Table 5. Electron affinity of some elements
Element	EA (kJ/mol)
palladium	54
silver	126